DFT results

r2SCAN+rVV10 run on KTlTe₃ (No. 44) finished: lowest optical phonon frequency at Γ = 23 cm-1, highest phonon frequency at Γ with the non-analytical term correction = 154 cm-1
r2SCAN meta-GGA run on MgAl2SnAs4 (I-4) finished: net spin moment = 0.0 μB/atom
GGA-PBE run on CaCd₃ (No. 221) finished: cell volume per atom = 26 Å³ per atom
r2SCAN meta-GGA run on Zr₆Pb₂Se (No. 189) finished: cell volume per atom = 22 Å³ per atom
r2SCAN, from the optical spectrum run on YTiGe (No. 129) finished: conduction-electron plasma energy = 2.79 eV
r2SCAN meta-GGA run on LiBaMn₃N₃ (No. 129) finished: ρ = 5.65 g/cm^3, energy relative to competing phases = 28 meV per atom, cohesive energy Ec = 4.08 eV atom⁻¹
HSEsol run on RbGeCl3 (P21/m) finished: calculated direct gap Eg^dir = 4.52 eV, ρ = 2.89 g/cm^3, energy relative to competing phases = -30 meV per atom [measured: optical gap 3.9 eV (powder, UV-visible absorption edge)]
r2SCAN meta-GGA run on TaVH₄ (No. 123) finished: heat of formation = -0.2 eV atom⁻¹
a learned potential, at 300 K with vibrations, on a structure that the potential relaxed and DFT didn't run on Y₂Os₃Al₇Si₂ (No. 63) finished: mean atomic volume at T = 300 K from a machine-learned force field with lattice vibrations = 16.39 Å³ per atom
r2SCAN meta-GGA run on FeO(OH) (No. 160) finished: maximum local magnetic moment = 3.88 Bohr magnetons, saturation magnetic polarisation Js = 0.80 T, magnetic energy difference ΔE = E_other − EFM (lowest-energy other order) = -239 meV per magnetic atom [measured: FeO(OH) (α (goethite), Pnma): ordered moment 4 μB (for Fe); FeO(OH) (goethite, Pnma): saturation magnetisation 0.0025 T (weak moment from uncompensated spins at vacancies)]
r2SCAN meta-GGA run on CuNbCl₆ (No. 146) finished: ρ = 3.07 g/cm^3, cohesive energy Ec = 3.53 eV atom⁻¹
r2SCAN+rVV10 run on α-CaAlF₅ finished: ρ = 2.98 g/cm^3, energy relative to competing phases = 14 meV per atom, cohesive energy Ec = 5.54 eV atom⁻¹
GGA-PBEsol run on Ni₃SnSiP (No. 36) finished: cell volume per atom = 14 Å³ per atom
GGA-PBEsol run on TaHfC₂ (No. 123) finished: Debye temperature (elastic) = 584.4 K
r2SCAN meta-GGA run on Li₂SiO₃ (No. 12) finished: ρ = 3.33 g/cm^3, energy relative to competing phases = 74 meV per atom, cohesive energy Ec = 5.38 eV atom⁻¹ [measured: Li2SiO3 (Cmc21): density 2.52 g/cm³]
GGA-PBEsol run on LuScRh2 (Fm-3m) finished: resistivity of a square wire of width 8 nm at 300 K, including spin-orbit coupling = 20.1 micro-ohm cm